* trigonal AlGa2N3 (P3m1), +2% biaxial strain in the (0001) plane: PBE calculated minimum direct energy gap 1.927 eV; vs experiment: AlGa2N3 (alloy, P63mc): band gap 4.09 eV (film, photoluminescence peak)
* ZnSe, -1% biaxial strain in the (001) plane: r2SCAN calculated minimum direct energy gap 1.876 eV; vs experiment: unstrained ZnSe (zincblende, F-43m): band gap 2.67 eV
* tetragonal ordered Sn0.5Ge0.25Si0.25 (P-4m2), +2% uniaxial strain along [001]: B3LYP calculated minimum direct energy gap 0.902 eV
* layered LiCoO2 (R-3m), at 1.5 GPa: GW (G0W0@PBEsol) calculated minimum direct energy gap 1.905 eV
* tetragonal ordered Sc0.25Ga0.25Al0.5N (P-42m), +2.4% biaxial strain in the (001) plane: HSE06 calculated minimum direct energy gap 4.518 eV
* (1 0 0)-oriented orthorhombic IrTaSi2 surface (Pmn21), 4.1 Å film: PBEsol calculated minimum direct energy gap 0.298 eV
* tetragonal B3N2As (I-4m2): PBE calculated minimum direct energy gap 1.009 eV
* c-BN, -3% uniaxial strain along [110], other dimensions held: HSE06 calculated minimum direct energy gap 10.15 eV; vs experiment: BN (hexagonal (layered), P63/mmc): smallest direct gap 6.42 eV (film, 300 K, photocurrent excitation spectroscopy)
* trigonal ordered Ge0.25Si0.75 (P3m1): r2SCAN calculated minimum direct energy gap 1.054 eV
* hexagonal La2O3 (P-3m1), +2.4% biaxial strain in the (0001) plane, other dimensions held: HSE06@PBE calculated minimum direct energy gap 5.874 eV; vs experiment: La2O3 (C-form, Ia-3): optical gap 5.6 eV (film, onset of strong absorption, UV absorption edge)
* tetragonal AlBAs2 (P-4m2), at 6 GPa: HSE06@PBE calculated minimum direct energy gap 1.296 eV
* trigonal YLaO3 (P3m1), at 3 GPa: PBE0 calculated minimum direct energy gap 6.733 eV